Q: What does r2SCAN meta-GGA give for Nb1 O3 Ra1 (P6₃/mmc)?
A: The mean atomic volume is 18 A^3/atom.

Task: estimate the vdW-DF3-opt2 result for Ga1 Hg2 Li1 Se4 (I4̄).
Answer: mean atomic volume 26 A^3/atom

Task: estimate the DFT (PBEsol) result for Ag2 Ba2 S5 Sc2 Se1 (Cm).
Answer: mean atomic volume 23 A^3/atom

Q: What does DFT (PBEsol) give for TaB2 (R-3m)?
A: The mean atomic volume is 9 A^3/atom.
Measurements on TaB2 (P6/mmm) find a volume of 8.81 Å³/atom (diffraction).

Task: estimate the HSE12 result for Au2 Hf1 Ti1 (P4mm).
Answer: mean atomic volume 18 A^3/atom

Q: What does r²SCAN+rVV10 give for F6 Hf1 Li1 Tl1 (P312)?
A: The mean atomic volume is 17 A^3/atom.

Q: What does r2SCAN meta-GGA give for Cd2 S3 Sn1 (P3̄m1)?
A: The mean atomic volume is 22 A^3/atom.

Task: estimate the MACE-MPA-0 (machine-learned potential) result for B1 C3 Nb8 (C2/m).
Answer: mean atomic volume 14 A^3/atom

Task: estimate the r2SCAN meta-GGA result for Cu1 Pt1 Sc2 (P4/mmm).
Answer: mean atomic volume 17 A^3/atom

Q: What does r2SCAN meta-GGA give for KIn(O2)F2 (P42/mmc)?
A: The mean atomic volume is 13 A^3/atom.

Task: estimate the r2SCAN meta-GGA result for Ba1 F1 La1 S2 (P4/nmm).
Answer: mean atomic volume 26 A^3/atom

Q: What does r²SCAN+rVV10 give for Ga2 Mg3 Se6 (P1)?
A: The mean atomic volume is 26 A^3/atom.

Task: estimate the r²SCAN+U result for Cs4NaNp3O12 (I4/mmm).
Answer: mean atomic volume 17 A^3/atom

Task: estimate the r2SCAN meta-GGA result for Al1 Cr1 Hf2 (P4/mmm).
Answer: mean atomic volume 18 A^3/atom

Q: What does r²SCAN+U give for Ba1 Cs2 Np2 O7 (I4/mmm)?
A: The mean atomic volume is 19 A^3/atom.

Q: What does MACE-MPA-0 (machine-learned potential) give for Mo2 Pt3 (P3m1) (at 12 GPa)?
A: The mean atomic volume is 15 A^3/atom.

Q: What does r2SCAN meta-GGA give for As2 Co2 Y1 (I4/mmm)?
A: The mean atomic volume is 16 A^3/atom.

Q: What does r2SCAN meta-GGA give for Cu2Al2O5 (Pna21)?
A: The mean atomic volume is 9 A^3/atom.

Task: estimate the HSE06 hybrid DFT result for Hf2Ge (I4/mcm).
Answer: mean atomic volume 19 A^3/atom

Q: What does PET-OMat-S (machine-learned potential) give for Pt10CuNi (Imm2)?
A: The mean atomic volume is 15 A^3/atom.

Q: What does r2SCAN meta-GGA give for Ga1 Pt6 Zn3 (P2₁/m)?
A: The mean atomic volume is 15 A^3/atom.

Q: What does MACE-MPA-0 (machine-learned potential) give for AgCu (P21/m) (+1.5% uniaxial strain along [001])?
A: The mean atomic volume is 15 A^3/atom.

Task: estimate the r2SCAN meta-GGA result for F7 Mn2 Mo1 (C2).
Answer: mean atomic volume 13 A^3/atom

Task: estimate the r2SCAN meta-GGA result for Ag7 Mg1 (Fm3̄m).
Answer: mean atomic volume 17 A^3/atom